Simulation summary

dimanganese silicate olivine; r²SCAN+U and HSE06; static dielectric constant 9.6; vs experiment: static permittivity = 8.5 (ceramic, microwave frequency, sintered in N2)
Rb2SiAs2 [No. 72]; r²SCAN and r²SCAN+rVV10; static dielectric constant 8.9
cesium hexabromotungstate(IV) [No. 225]; r²SCAN+U+rVV10 and HSE06; static dielectric constant 5.7
Sr2HgO2Cl2 [No. 12], +0.5% isotropic strain within the (001) plane; DFT (PBEsol); static dielectric constant 14.3
BaLaBS4 [No. 11]; DFT (r2SCAN); static dielectric constant 21.4
Ba2LuBiO6 [No. 148]; r²SCAN0; static dielectric constant 21.8
MgHgC4N4S4 [No. 82], lattice parameters set to CdHgC4N4S4 values; DFT (r2SCAN); static dielectric constant 5.6
AgCoF5 [No. 15]; r²SCAN+U and HSE06; static dielectric constant 7.0
BaAg2F6 [No. 162]; PBEsol+U; static dielectric constant 8.0
CuIn3P2Te2 [P-4m2]; r²SCAN and r²SCAN+rVV10; static dielectric constant 13.9
TiFeCoAl [No. 216]; DFT (r2SCAN); static dielectric constant 53.0
cesium hexafluorobromate(V) [No. 148]; DFT (r2SCAN); static dielectric constant 6.4
TmCrO3 [Pnma]; r²SCAN+U and HSE06; static dielectric constant 15.4
delafossite silver iron oxide [No. 166]; r²SCAN+U and HSE06; static dielectric constant 13.5
C2H6N4O4PRb [No. 43]; r²SCAN and r²SCAN+rVV10; static dielectric constant 4.8
KScO2 [No. 194], lattice parameters set to KLuO2 values; DFT (PBEsol); static dielectric constant 36.7
Ra3SrS4 [No. 65]; DFT (PBEsol); static dielectric constant 15.4
TbFeO3 [Pnma]; PBEsol+U; static dielectric constant 26.6; vs experiment: static permittivity = 20.5 (orthorhombic perovskite, single crystal, along a, 300 K, infrared reflectivity fit)
AgHgSI [No. 51]; r²SCAN and r²SCAN+rVV10; static dielectric constant 12.1
Ruddlesden-Popper Rb3Cd2Cl7; r²SCAN and r²SCAN+rVV10; static dielectric constant 9.5
ZrTiN2O [No. 42]; DFT (r2SCAN); static dielectric constant 23.7
Pb2TiO(SeO3)2ClF [No. 4]; DFT (r2SCAN); static dielectric constant 29.3
Na2ScO6Br [No. 148]; SOGGA (remark: doubtful); static dielectric constant 26.0